Calculated properties

* trigonal Bi<sub>2</sub>Hf<sub>2</sub>S<sub>7</sub> (No. 164): r2SCAN+rVV10 energy of formation -1.12 eV per atom
* tetragonal Cs<sub>2</sub>HgO<sub>2</sub> (No. 139): LDA energy of formation -1.19 eV per atom
* As3S6I (P-1): r2SCAN+D4 energy of formation -0.05 eV per atom
* cubic Mg<sub>3</sub>Pd (No. 225): r²SCAN energy of formation -0.36 eV per atom
* orthorhombic MnSiB (No. 63): r²SCAN energy of formation -0.16 eV per atom
* wurtzite AlP (P63mc): PET-OMAD-S (machine-learned potential) energy of formation -0.56 eV per atom [measured: AlP (F-43m): formation enthalpy = -166.5 kJ/mol, or -0.8628 eV/atom (single crystal, 298 K)]
* monoclinic ScZrNiSi<sub>2</sub> (No. 12): r²SCAN energy of formation -0.94 eV per atom
* orthorhombic Li<sub>2</sub>CdCl<sub>4</sub> (No. 65): r²SCAN energy of formation -1.76 eV per atom
* tetragonal HfNbC<sub>2</sub> (No. 123): PBEsol energy of formation -0.82 eV per atom
* Ba3CaNb2O9 (P-3m1): r²SCAN energy of formation -3.25 eV per atom
* CrTeO3F3 (R3): r2SCAN+U energy of formation -1.91 eV per atom
* trigonal Zr<sub>2</sub>Pb<sub>2</sub>AsS<sub>2</sub> (No. 164): r2SCAN+rVV10 energy of formation -1.09 eV per atom
* orthorhombic Cs<sub>2</sub>PdBi<sub>2</sub> (No. 63): PBE energy of formation -0.41 eV per atom
* Li2LuGa (Fm-3m): r²SCAN energy of formation -0.26 eV per atom
* hexagonal AcNiSb (No. 194): r²SCAN energy of formation -0.91 eV per atom
* hexagonal magnesium thioaluminate (No. 186): r2SCAN+rVV10 energy of formation -1.38 eV per atom
* tetragonal LiSr<sub>2</sub>TiN<sub>3</sub> (No. 129): r²SCAN energy of formation -1.11 eV per atom
* triclinic Ag<sub>2</sub>Hg(CN)<sub>4</sub> (No. 1): r2SCAN+rVV10 energy of formation 0.57 eV per atom
* cubic Li<sub>2</sub>CaC (No. 225): r²SCAN energy of formation 0.47 eV per atom
* trigonal ordered Ga<sub>0.75</sub>Al<sub>0.25</sub>Sb (No. 156): PBEsol energy of formation -0.12 eV per atom
* orthorhombic Ta<sub>2</sub>CSi (No. 25): SCAN energy of formation -0.13 eV per atom
* trigonal TiCu (No. 156): PBEsol energy of formation 0.10 eV per atom [measured: TiCu (P4/nmm): formation enthalpy = -22.2 kJ/mol, or -0.115 eV/atom (powder, calorimetry)]
* rhombohedral WMoC (No. 160): PBE energy of formation -0.07 eV per atom
* CdBeSeTe (P3m1): LDA energy of formation -0.33 eV per atom
* K4BeBi2 (R-3m): r2SCAN+rVV10 energy of formation -0.38 eV per atom
* Sr2GaTaO6 (I4/m): PBEsol energy of formation -2.86 eV per atom
* trigonal Rb<sub>2</sub>OTe (No. 157): r²SCAN energy of formation -1.43 eV per atom
* davemaoite (calcium metasilicate) (No. 221): r²SCAN energy of formation -3.08 eV per atom [measured: CaSiO3 (wollastonite, P-1): formation enthalpy = -1633.2 kJ/mol, or -3.3853 eV/atom (298 K)]
* K2HgSnTe4 (I-42m): HSE06 energy of formation -0.67 eV per atom
* orthorhombic LaAcPtGe (No. 38): r²SCAN energy of formation -1.07 eV per atom
* rhombohedral CuBO<sub>3</sub> (No. 167): r²SCAN energy of formation -1.53 eV per atom
* tetragonal ZrIrSi<sub>3</sub> (No. 107): PBE energy of formation -0.53 eV per atom